Computed values

WSi2(110)/Si(111) interface with Sn substituted for Si, 1.95×10¹⁴ per cm² by r2SCAN (remark: an idealized interface; this method failed its lab check) -> barrier height for electrons (Φ_B,n) 0.16 eV, p-type Schottky barrier height 0.62 eV
Fm-3m Mg2Ge(111) on Fd-3m Si(100), fit 2 by r2SCAN+rVV10 -> work per unit area to separate the interface into two free surfaces 1.19 J/m2, closest atomic contact across the interface 2.56 Å, dipole-induced potential shift at the interface -1.78 eV
monoclinic KSn2Sb2 in C2/m by r2SCAN+rVV10 -> crystal density 5.19 g/cm^3, formation energy with respect to competing phases 18 meV per atom, E_coh 2.95 eV atom⁻¹, density of states at the Fermi level 0.23 per eV per atom
Sn5Te3SeS in R3m by HSE06 -> calculated minimum direct band gap 0.13 eV
monoclinic K2Li2PaTe4 in C2/m by r2SCAN+rVV10 shifted to the HSE06 gap -> RI (long-wavelength limit) 2.28, optical dielectric constant 5.20, index of refraction at 589 nm 2.43, optical anisotropy Δn in the long-wavelength limit 0.084, Δn at 589 nm 0.108, absorption threshold for vertical transitions at α = 1 μm⁻¹ 2.97 eV
tetragonal lanthanum oxyfluoride, F interstitial by r2SCAN with HSE06 band edges (remark: further charges may be stable) -> full width at half maximum of the emission band at room temperature for electron capture at charge 0 0.79 eV
monoclinic FeSnSe3 in P21/m by r2SCAN+rVV10 -> net spin moment 0.00 μB/atom
ZrO2(110) [Fm-3m]/AlF3(01-12) [R-3c] interface by r2SCAN+rVV10 -> work per unit area to separate the interface into two free surfaces 0.55 J/m2, closest atomic contact across the interface 2.23 Å, dipole-induced potential shift at the interface 0.54 eV
rock salt potassium bromide by BEEF-vdW -> K_0 14 GPa; vs expt.: bulk modulus = 15.4 GPa
orthorhombic CaRhAl in Pbcm by r2SCAN -> crystal density 4.66 g/cm^3, formation energy with respect to competing phases 55 meV per atom, E_coh 4.43 eV atom⁻¹, density of states at the Fermi level 0.52 per eV per atom
δ-aluminium oxyhydroxide(010) in Pmn21 by r2SCAN -> VBM depth below vacuum 5.19 eV
monoclinic C13H14O3S2 in P21 by r2SCAN+rVV10 -> average Bader volume per C atom 10.8 Å³, average Bader volume per H atom 6.5 Å³, average Bader volume per O atom 17.1 Å³, average Bader volume per S atom 15.5 Å³
tetragonal Ag2MgSiTe4 in I-42m, Mg on the Si site by r2SCAN+rVV10 with HSE06 band edges -> (0/-1) defect level above the top of the valence band 0.18 eV, (0/-1) defect level below the bottom of the conduction band 1.24 eV, (-1/-2) defect level above the top of the valence band 0.51 eV, (-1/-2) defect level below the bottom of the conduction band 0.91 eV
Sr2CaWO6 in I4/m, electrons by HSE06 + spin-orbit coupling -> Seebeck coefficient at room temperature and a carrier concentration of 1e+18 cm⁻³ -595 μV K⁻¹, Seebeck coefficient at room temperature and a carrier concentration of 1e+19 cm⁻³ -398 μV K⁻¹, Seebeck coefficient at room temperature and a carrier concentration of 1e+20 cm⁻³ -210 μV K⁻¹, Seebeck coefficient at room temperature and a carrier concentration of 1e+21 cm⁻³ -78 μV K⁻¹
monoclinic Cs2MgBe2Se4 in C2/m by HSE06 -> calculated minimum direct band gap 3.37 eV, calculated energy gap including spin-orbit interaction 3.35 eV
Bi(TeO3)I in P21/c, (100) surface, ending in I over Te, from the bulk band edges by HSE06 -> VBM depth below vacuum 6.81 eV
tetragonal Sc2CuAg3 in P4mm by r2SCAN -> modulus of rigidity (G) 41.1 GPa, Young's modulus E 109 GPa, transverse contraction ratio 0.32, crystal density 7.48 g/cm^3, bulk modulus B 101 GPa, universal anisotropy index (5G_V/G_R + K_V/K_R − 6) 1.9
rhombohedral Ga2Al2BSb5 in R3m by PET-OMat-S (machine-learned potential) -> K_0 52 GPa
NaFe(SeO4)2 in C2/m by r2SCAN+U -> c_V(298 K) 0.604 J g⁻¹ K⁻¹
MgH2 in Cmce by rev-vdW-DF2 -> formation energy from the elements -0.17 eV atom⁻¹; vs expt.: MgH2 (rutile type, P42/mnm): formation enthalpy = -74.5 kJ/mol, or -0.257 eV/atom (298 K)
chalcopyrite AgInSe2 in I-42d, In on Ag's site, in the growth that favours it most by r2SCAN+rVV10 with HSE06 band edges (remark: further charges may be stable) -> defect formation energy ΔH_D,q (q = +2, E_F = E_V) -0.72 eV, defect formation energy ΔH_D,q (q = +1, E_F = E_V) 0.17 eV, defect formation energy ΔH_D,q (q = 0, E_F = E_V) 1.09 eV
orthorhombic LiFeGeO4 in Imma by r2SCAN+U -> net spin moment 0.00 μB/atom
CdHg3S4 in P-43m, on the lattice of MgHg3S4 by rSCAN -> harmonic mean of the directional hole effective masses 0.118 m0
zincospiroffite (Zn2Te3O8), N atom occupying an O lattice site, site 8f at 0.24 0.52 0.46 by r2SCAN with HSE06 band edges -> number of unpaired electrons (q = +3) 0.00, number of unpaired electrons (q = +2) 1, number of unpaired electrons (q = +1) 0.00, number of unpaired electrons (q = -1) 0.00